Simulation summary

formula, space group, case, theory, remark, result, experiment
AuAsF6, Fm-3m, -, SevenNet-l3i5 (machine-learned potential), -, volume 19 Å³ per atom, -
amorphous-SiO2/mostly crystalline HfO2 interface with an oxide layer of Th at a dose of 10.9×10¹⁴ cations per cm², -, -, r²SCAN with HSE06's opening, a learned potential made the glass; this method failed its lab check, theoretical slab gap 4.977 eV, -
B20 FeGe, P213, -, DFT-r2SCAN, -, volume 13 Å³ per atom, volume 12.89 Å³/atom (diffraction)
MgCN2, Pnma, "(010) surface, 8.1 Å film", r²SCAN+rVV10, -, surface ionization energy 5.6 eV, -
EuIrP, P2_13, -, DFT-r2SCAN, -, states at the Fermi level 0.80 per eV per atom, -
CsNaLiBr3, Cmcm, -, r²SCAN+rVV10, -, electron mass (along a) 0.34 m_e; electron mass (along b) 0.35 m_e; electron mass (along c) 0.37 m_e, -
Cs3RbAu2Bi2, Pm, -, EV93, -, hole mass (harmonic mean over directions) 1.447 m_e, -
Li5MnO4, P-1, -, r²SCAN+U, -, energy above hull 14 meV/atom; density 2.99 g/cm³, -
junction between Si0.125Ge0.875 and Si0.28125Ge0.71875 grown on Ge(001), -, -, HSE06+SOC, -, electron barrier from the first layer into the second -0.130 eV; hole barrier from the first layer into the second 0.093 eV; theoretical first layer's gap 0.811 eV; theoretical second layer's gap 0.774 eV, -
MnCrWO6, P-1, -, r²SCAN+U, -, mean spins with what they induce (Cr) 3 μB, -
LaTi2O5, Pmmn, -, DFT-r2SCAN, -, energy above hull 62 meV/atom; cohesive energy 6.87 eV/atom; density 4.85 g/cm³, -
ZrNbB3, Cmcm, -, DFT-r2SCAN, -, interband ε2 (3 eV) 15; interband ε2 (5 eV) 10, -
P-3m1 MgBr2(0001) on a Fm-3m Rb2Se(111) substrate, -, -, r²SCAN+rVV10, -, work of separation 0.142 J/m²; shortest distance across 3.45 Å; interface dipole 0.183 eV, -
ScZnIn2, Cmcm, "(001) surface, d_slab = 12.4 Å", DFT (LDA), -, work function 4.2 eV, -
Cs2RbAsCl6, Fm-3m, -, r²SCAN+rVV10, -, volume 34 Å³ per atom, -
MgRuRhSi, F-43m, "Ga substituting for Si, 1 in 8", DFT-r2SCAN, -, lattice constant a 5.957 Å; mean distance from the doped site to its 8 nearest neighbours 2.625 Å; change in volume per atom 0.809 %, -
CuSe, F-43m, -, DFT-r2SCAN, -, root-mean-square Fermi velocity 5.68 10⁵ m/s; plasma frequency along a 5.82 eV; plasma frequency along b 5.82 eV; plasma frequency along c 5.82 eV, -
Mn2Rh3Ge, P-3m1, -, DFT-PBEsol, -, volume 13 Å³ per atom, -
inverse spinel MgGa2O4, Imma, -, DFT-r2SCAN, -, bulk modulus 197 GPa, "MgGa2O4 (spinel, Fd-3m): bulk modulus 192 GPa (derived from measured elastic constants)"
RbKGeTeSe2, C2/m, -, r²SCAN+rVV10, -, quadrupole coupling size (K) 2.25 MHz; highest NQR line (K) 1.22 MHz; field gradient Vzz (Ge) -7.29 ×10²¹ V/m²; field gradient's asymmetry (Ge) 0.71; quadrupole coupling size (Ge) 34.6 MHz; highest NQR line (Ge) 5.52 MHz, -
FeInReO6, P-421m, -, a test of r²SCAN's magnetic order (no splitting calculated), not an altermagnet, mean altermagnetic splitting in HSE06 0.000 eV, -
CsMnGaF7, C2, temperature: 300, Boltzmann equation in r²SCAN+U, -, "mean width of the phonons, as a share of their frequency, in r2SCAN+U at 300 K 4.3 %; share of the lattice thermal conductivity that is tunnelling between modes at 300 K by the Boltzmann equation in r2SCAN+U 47.81 %", -
K3TiMnFeAs4, Aem2, -, r²SCAN+rVV10, -, energy of formation -0.5 eV per atom, -
La2FeCuN, P4/mmm, -, DFT-r2SCAN, -, states at the Fermi level per eV per atom of its element (La 5d) 0.89; states at the Fermi level per eV per atom of its element (La 4f) 0.12; states at the Fermi level per eV per atom of its element (Fe 3d) 0.43; states at the Fermi level per eV per atom of its element (Cu 3d) 0.12; states at the Fermi level per eV per atom of its element (N 2p) 0.054, -